First-principles data

tetragonal Fr2SbCl5 (space group I4mm, tetragonal) by r2SCAN+rVV10 => splitting of the top two valence bands 0.98 eV
monoclinic C10H15NO3 (space group P21, monoclinic) by r2SCAN+rVV10 => average QTAIM atomic volume of C 7.2 Å³, average QTAIM atomic volume of H 6.0 Å³, average QTAIM atomic volume of O 15.5 Å³, average QTAIM atomic volume of N 10.6 Å³
rhombohedral IrOs3HoP12 (space group R-3, rhombohedral) by r²SCAN => calculated density 8.18 g/cm^3, decomposition energy (negative if stable) 30 meV per atom
monoclinic Au2Ag5Pd5 (space group C2/m, monoclinic) by r²SCAN => average QTAIM atomic volume of Pd 16.2 Å³, average QTAIM atomic volume of Ag 15.4 Å³, average QTAIM atomic volume of Au 18.4 Å³
tetragonal ThOSe (space group P4/nmm, tetragonal) by HSE => cell volume per atom 19.0 Å^3/atom [expt.: volume 19.10 Å³/atom (diffraction)]
triclinic ordered Cd0.5Zn0.5Te (space group P1, triclinic), neutral vacancy on the Zn sublattice (site 2 of 4), 32 atoms/cell by r²SCAN => average outward relaxation of the first-neighbor shell around the defect -0.127 Å, largest atomic shift in the host crystal 0.239 Å
monoclinic Ta2TeO8 (space group C2/m, monoclinic) by r²SCAN => energy above the convex hull 89 meV per atom, crystal binding energy relative to isolated atoms 5.94 eV/atom, calculated density 6.38 g/cm^3, formation enthalpy with spin-orbit coupling -2.207 eV/atom
cubic Ga5Bi3O12 (space group Ia-3d, cubic) by r²SCAN => electron Fröhlich coupling constant 4.12, binding energy of the electron polaron 220 meV, electron-polaron mass m_pol 5.0 mₑ, hole Fröhlich coupling constant 4.24, binding energy E_pol of a hole polaron 227 meV, effective mass of the hole polaron 5.1 mₑ
zero-dimensional perovskite PbCs4Br6 (space group R-3c, rhombohedral) by r2SCAN+rVV10 and r2SCAN => position of the strongest infrared absorption band 92 cm⁻¹, infrared intensity IIR of the strongest IR-active phonon 249 km/mol, infrared intensity sum 739 km/mol, largest ωLO among the polar modes 131 cm⁻¹
Sr2Cu6As5 (space group I4/mmm), neutral Cu-on-As antisite (site 2 of 3), 26-atom cell, from the pure elements by HSE (remark: doubtful: it includes the strain energy of another functional's geometry) => ΔEf 1.03 eV
amorphous Sm0.8Zr0.2O1.16N0.29 on 4H-SiC by r2SCAN with hybrid band edges (remark: a learned potential made the glass; 4f levels left out) => hole barrier from the semiconductor into the insulator 0.906 eV
monoclinic CoC4N2H8O4 (space group C2/m, monoclinic), freestanding sheet, 1L nanosheet by HISS => surface electron affinity 2.11 eV
orthorhombic GaInS3 (space group Cmc21, orthorhombic), ε_biax = -1.5% in the (010) plane by HSE06+D3 (remark: doubtful: the cell isn't fully relaxed) => lowest ω_opt(Γ) (< 0 if imaginary) 36.87 cm⁻¹
orthorhombic NbTi2P (space group Cmcm, orthorhombic) by r²SCAN => density of states at the Fermi level 0.62 per eV per atom
HfZrO4 (space group Pc), La on Zr's site next to a vacancy of O, an ordered alloy by HSE => total magnetic moment in charge state +2 1 μB, total magnetic moment in charge state +1 0 μB, total magnetic moment in charge state 0 1 μB, total magnetic moment in charge state -1 0 μB, total magnetic moment in charge state -3 0 μB
tetragonal CdP2, substitutional Mn on the P site by r2SCAN, against HSE06's band edges => donor depth below Ec 1.62 eV, acceptor CTL w.r.t. VBM 1.40 eV, deepest defect transition level, from the nearer of the VBM and CBM 0.74 eV